Task: estimate the PBE0-1/3 result for RaPdBr6 (R-3m).
Answer: volume 33 Å³/atom

Q: What does HSE12s give for Ti6In2N (P-3m1)?
A: The volume is 16 Å³/atom.

Task: estimate the r2SCAN result for Mg4IrPdSi2 (P-6m2).
Answer: volume 17 Å³/atom

Task: estimate the SevenNet-0 (machine-learned potential) result for TiAu4 (I4/m) (+3% uniaxial strain along [110]).
Answer: volume 18 Å³/atom

Q: What does r2SCAN+rVV10 give for RbDy2CuSe4 (Cmcm)?
A: The volume is 26 Å³/atom.
When RbDy2CuSe4 (Cmcm) is measured, the volume is 25.94 Å³/atom (diffraction).

Q: What does MEAM (force field) give for TiPd2 (I4/mmm) (at 20 GPa)?
A: The volume is 14 Å³/atom.

Q: What does BEEF-vdW give for SrYGa (I4/mmm)?
A: The volume is 32 Å³/atom.

Task: estimate the r2SCAN result for CsCl-type CaHg (Pm-3m).
Answer: volume 26 Å³/atom

Task: estimate the r2SCAN+U result for Rb2UBr2Cl4 (C2/m).
Answer: volume 35 Å³/atom

Task: estimate the LDA result for InAl3N2As2 (Cm).
Answer: volume 16 Å³/atom

Q: What does HSEsol give for Cs24Sn7As2Te22Se (P1) (no spin)?
A: The volume is 45 Å³/atom.

Task: estimate the rev-vdW-DF2 result for W2SSeTe2 (P3m1).
Answer: volume 22 Å³/atom

Task: estimate the r2SCAN+rVV10 result for MgWO3(TeO3) (R3).
Answer: volume 14 Å³/atom

Q: What does HISS+SOC give for TiAuIn2 (P4/mmm)?
A: The volume is 19 Å³/atom.

Q: What does r2SCAN give for magnesium gallium selenide (P-42m)?
A: The volume is 25 Å³/atom.

Q: What does r2SCAN give for IrPtAg2Al4 (P4mm) (+3% uniaxial strain along [100])?
A: The volume is 15 Å³/atom.

Q: What does r2SCAN give for Y6Ni2Cu (Immm)?
A: The volume is 24 Å³/atom.

Q: What does r2SCAN give for Y2ZnS4 (Pnma)?
A: The volume is 24 Å³/atom.

Task: estimate the r2SCAN+rVV10 result for Sr4SbAsN (Cmcm).
Answer: volume 29 Å³/atom

Task: estimate the r2SCAN result for Sr2PtZn (R3m).
Answer: volume 33 Å³/atom

Q: What does r2SCAN give for SRO (P6_3mc) (at 20 GPa)?
A: The volume is 11 Å³/atom.
Measurements on SrRuO3 (Pnma) at ambient pressure find a volume of 12.08 Å³/atom (diffraction).

Task: estimate the LDA result for AlLa2Y (P4mm) (remark: doubtful: it relaxed to a cell whose proportions differ from the given one's by over 8%).
Answer: volume 28 Å³/atom

Task: estimate the HSE06 result for InGa3N3As (Cm) (+3% biaxial strain in the (010) plane).
Answer: volume 15 Å³/atom

Task: estimate the r2SCAN result for CaY2Co4Ga2 (C2/m).
Answer: volume 19 Å³/atom

Q: What does r2SCAN give for Ca3Ir2B (C2/c)?
A: The volume is 22 Å³/atom.

Q: What does r2SCAN give for C15 HfNi2 (Fd-3m)?
A: The volume is 13 Å³/atom.
In the lab, it shows a volume of 13.72 Å³/atom (diffraction).

Q: What does r2SCAN+U give for CsRa2Ni2F9 (R3m)?
A: The volume is 16 Å³/atom.

Q: What does HSE06 give for IrAu5 (C2/m)?
A: The volume is 17 Å³/atom.

Task: estimate the SCAN+rVV10 result for chalcopyrite copper indium telluride (-1% uniaxial strain along [100]).
Answer: volume 29 Å³/atom
In experiments on unstrained CuInTe2 (I-42d), the volume is 29.33 Å³/atom (diffraction).

Q: What does r2SCAN give for LaAgAuGe2 (I-4m2)?
A: The volume is 21 Å³/atom.

Task: estimate the r2SCAN result for ZnScO2 (P-6m2).
Answer: volume 14 Å³/atom

Task: estimate the PBEsol result for NdB6 (Pm-3m).
Answer: volume 10 Å³/atom
In the lab, it shows a volume of 10.05 Å³/atom (diffraction).